Simulation summary

## triclinic TiFeLu2O6 [P-1]
r²SCAN+U results
principal EFG component V_zz at the Ti site: -1.89 ×10²¹ V/m²
EFG asymmetry parameter η at the Ti site: 0.60
magnitude of e²qQ/h at the Ti site: 11.3 MHz
frequency of the uppermost Ti NQR line: 2.32 MHz

## Ba14SrPt [Amm2]
r²SCAN results
atomic volume: 60.9 A^3/atom

## monoclinic C22H12Cl2 [P21/c]
r²SCAN+rVV10 results
principal EFG component V_zz at the Cl site: 34.3 ×10²¹ V/m²
EFG asymmetry parameter η at the Cl site: 0.18
magnitude of e²qQ/h at the Cl site: 67.8 MHz
frequency of the uppermost Cl NQR line: 34.1 MHz

## orthorhombic FeVNb [Imma], +1.2% biaxial strain in the (010) plane
r²SCAN results
lowest ω_opt(Γ) (< 0 if imaginary): 93.61 cm-1

## orthorhombic PtMoTiSi3 [Amm2], +2.4% uniaxial strain along [001]
mBEEF results
DOS near E_F (about ±0.2 eV): 0.531 states/eV per atom

## hexagonal AlCuNi3La [P-6m2]
r²SCAN results
Cu 3d PDOS per atom integrated over occupied states: 9.7
copper 3d band centre (filled states only, Fermi level at zero): -3.34 eV
Al 3p PDOS per atom integrated over occupied states: 2.4
aluminum 3p band centre (filled states only, Fermi level at zero): -3.35 eV

## (010)-oriented orthorhombic Ni5Ge surface [Cmmm], 10.4 Å film
HISS results
calculated bandgap: 0.00 eV

## tetragonal RhLi3O4 [I4/mmm]
PBEsol results
net magnetization: 0.25 Bohr magnetons per atom

## orthorhombic FeUSi [Pnma]
r²SCAN results
atomic volume: 16.6 A^3/atom
experimental value: volume 16.23 Å³/atom (diffraction)

## orthorhombic AlNa2KO3 [Pnma]
r²SCAN results
nearest-neighbour bond length d(Al–O): 1.75 Å
nearest-neighbour bond length d(Na–O): 2.31 Å
nearest-neighbour bond length d(K–O): 2.70 Å

## Ti2MoGe [P4/mmm]
r²SCAN results
imaginary part of the dielectric constant due to interband transitions at 3 eV: 24
imaginary part of the dielectric constant due to interband transitions at 5 eV: 14

## LiNiIrF6 [P42nm]
r²SCAN+U results
principal EFG component V_zz at the Li site: -0.023 ×10²¹ V/m²
magnitude of e²qQ/h at the Li site: 0.022 MHz
frequency of the uppermost Li NQR line: 0.011 MHz
principal EFG component V_zz at the Ni site: -0.88 ×10²¹ V/m²

## triclinic Ba8Al10O41B12 [P-1], O vacancy (V_O), site 2i at 0.32 0.29 0.09, in the growth that favours it most
r²SCAN with HSE06 band edges results
formation energy at the VBM for charge state +2: -4.02 eV
formation energy at the VBM for charge state +1: -0.84 eV
formation energy at the VBM for charge state 0: 1.99 eV
formation energy at the VBM for charge state -1: 8.05 eV
formation energy at the VBM for charge state -2: 14.51 eV
formation energy at the VBM for charge state -3: 20.94 eV

## monoclinic In2S3 [C2/m], +3% biaxial strain in the (001) plane, other dimensions held
PBEsol results
remark: doubtful
relative permittivity ε_r (electronic contribution, averaged over directions): 8.289
n_avg (long-wavelength limit, mean over directions): 2.879
experimental value: In2S3 (β, I41/amd): electronic permittivity 6.5 (300 K, n-type); In2S3 (γ, P-3m1): refractive index 2.84 (300 K, Sb-doped)

## RaZrO3 [Pm-3m]
r²SCAN results
energy above hull (E_hull): 0.0 meV per atom
E_coh: 6.65 eV atom⁻¹
theoretical density: 7.93 g cm⁻³
SOC-corrected formation energy: -3.518 eV atom⁻¹

## trigonal Ga3Ni2 [P-3m1]
r²SCAN results
resistivity at 300 K with current parallel to a: 6.2 micro-ohm cm
resistivity ρ_c at T = 300 K: 9.1 micro-ohm cm